{"compound": "BaSe2", "space_group": "C2/c", "method": "r²SCAN+rVV10", "computed Kane energy EP of the lowest direct interband transition [eV]": 0.00}
{"compound": "TcTiO₄", "space_group": "C2/m", "method": "r²SCAN+U", "maximum local magnetic moment [μB]": 1.32, "magnetization [T]": 0.00, "energy advantage of parallel spin alignment over the best alternative arrangement [meV per magnetic atom]": -196}
{"compound": "CuRb₃F₅", "space_group": "Immm", "method": "r2SCAN meta-GGA", "density [g/cc]": 4.19, "ΔE vs. competing phases [meV/atom]": 49, "cohesion energy [eV per atom]": 3.74}
{"compound": "magnesium tungstate (MgWO₄)", "space_group": "I4₁/amd", "expt.": "MgWO4 (P2/c): formation enthalpy -1516 kJ/mol (298 K)", "method": "r2SCAN meta-GGA", "formation enthalpy [eV per atom]": -2.52}
{"compound": "ZnMgSe₂", "space_group": "P3m1", "system": "ε_biax = +2% in the (0001) plane", "method": "DFT (PBEsol)", "remark": "without LO-TO splitting", "ω_max(Γ) [cm-1]": 284}
{"compound": "BaHg2Tl2", "space_group": "P42/mnm", "expt.": "volume 29.02 Å³/atom (293 K, diffraction)", "method": "r2SCAN meta-GGA", "volume [A^3/atom]": 30.5}
{"compound": "Mo₃W₂N₅", "space_group": "P6̄m2", "method": "MACE-MPA-0 (machine-learned potential)", "min. optical phonon freq. at Γ (imag. as negative) [cm-1]": 85.17}
{"compound": "LuSI", "space_group": "Pmmn", "system": "temperature: 300, carriers: holes, doping: 19", "method": "phonons at Γ and the response to a field (r²SCAN+rVV10)", "static dielectric constant εs (AMSET input)": 9.0, "effective polar optical phonon energy [meV]": 26}
{"compound": "hcp strontium", "space_group": "P6₃/mmc", "expt.": "Sr (Fm-3m): volume 56.32 Å³/atom (diffraction)", "method": "PET-OMAD-S (machine-learned potential)", "volume [A^3/atom]": 52.1}
{"compound": "In2O3", "space_group": "P3121", "system": "(0001) surface, 9.8 Å film", "expt.": "In2O3 (Ia-3): surface electron affinity 4.5 eV", "method": "DFT (PBEsol)", "surface electron affinity χ [eV]": 6.37}
{"compound": "KRuS₂O₈", "space_group": "R3̄", "method": "r2SCAN meta-GGA", "volume [A^3/atom]": 13.1}
{"compound": "CoSc₂", "space_group": "I4/mcm", "system": "in the unit cell of Ta₂Co", "method": "r2SCAN meta-GGA", "average DOS within approximately ±0.2 eV of the Fermi level [states/eV per atom]": 1.033, "polarization-averaged intraband plasma energy [eV]": 3.510, "unscreened plasma energy in the basal plane [eV]": 3.852, "intraband plasma frequency ωp (E ∥ c) [eV]": 2.698, "direction-averaged resistivity scaling figure of merit (ρ0λ) [10⁻¹⁶ Ω m²]": 12.53, "in-plane ρ0 × λ (⊥ c) [10⁻¹⁶ Ω m²]": 10.68}